Simulation summary

We ran MS-B86bl on YHfInAl (P4mm, #99) and found that its computed energy band gap is 0.00 eV. We ran r²SCAN on VAu6Zn (P4/mmm, #123) and found that its unscreened plasma frequency is 2.82 eV, its Fermi velocity vF (rms) is 3.90 ×10⁵ m/s, its ρλ is 27.0 ×10⁻¹⁶ Ω m², its lowest Drude plasma frequency is 2.79 eV, its plasma frequency along the direction where it is highest is 2.83 eV and its electrical resistivity times electron mean free path (ρ·λ) for transport along the best axis is 26.2 ×10⁻¹⁶ Ω m². We ran r2SCAN+U on EuCrGeO5 (Pbam, #55) and found that its Vzz at the Cr nucleus is 1.58 ×10²¹ V/m², its ηQ(Cr) is 0.25, its magnitude of the Cr quadrupole coupling constant is 5.74 MHz, its highest nuclear quadrupole resonance frequency of chromium is 2.90 MHz, its Vzz at the Ge nucleus is 4.05 ×10²¹ V/m² and its ηQ(Ge) is 0.09. We ran r2SCAN+rVV10 on NaH2AsO4·H2O (P2_1/m, #11) and found that its shear elastic modulus is 16.8 GPa, its Young's modulus is 43.8 GPa, its Poisson coefficient is 0.31, its D_calc is 2.74 g/cc, its bulk modulus is 35.1 GPa and its universal elastic anisotropy (AU) is 0.90. In experiments on NaH2AsO4(H2O) (phase not stated), the density is 2530 kg/m³ (298 K). We ran HSE06@PBE on InAlP2 (P3m1, #156) and found that its computed lowest direct bandgap is 2.155 eV. In experiments on In0.5Al0.5P (zincblende random alloy, F-43m), the smallest direct gap is 2.6 eV (film, low-temperature optical absorption). When the Gd2CBr (10-10) surface (P6_3/mmc, #194) (top layer Br (out of Gd2Br), then 2 Gd (out of Gd2Br) and 2 C) is calculated with r²SCAN, the work function φ is 2.44 eV. We ran GGA-PBEsol on Sr2OTe (P4/nmm, #129) (under 8 GPa pressure) and found that its energy at which optical absorption first reaches 10 per micrometre is 2.885 eV, its reflectivity at 589 nm is 22.20 %, its 589 nm refractive index is 2.776, its imaginary part of the refractive index at 589 nm is 0.119, its 193 nm refractive index is 2.000 and its imaginary part of the refractive index at 193 nm is 1.915. When anti-CdI2-type dititanium monoxide (P-3m1, #164) (calculated at 300 K) is calculated with r²SCAN, the 3rd-order/2nd-order force ratio in percent for thermal displacements with classical statistics is 14, the percent of heat-carrying phonon scattering due to four-phonon processes is 4 and the Wigner coherence term as a percentage of total κL is 0.00. We ran r2SCAN+rVV10 on Ag5AuTe6 (C2/m, #12) and found that its 4d-projected local density of states at the Fermi level per eV per silver atom is 0.13, its 5d-projected local density of states at the Fermi level per eV per gold atom is 0.20, its 5s-projected local density of states at the Fermi level per eV per tellurium atom is 0.010 and its 5p-projected local density of states at the Fermi level per eV per tellurium atom is 0.68. We ran r²SCAN on K4HgCdAsP (R3m) and found that its enthalpy of formation is -0.44 eV/atom. When Ti4GaC2Se (P-6m2, #187) is calculated with r²SCAN, the enthalpy of formation is -1.01 eV/atom. We ran r2SCAN+rVV10 on BaYAgTe2S (Cmcm) and found that its bulk modulus B is 48 GPa.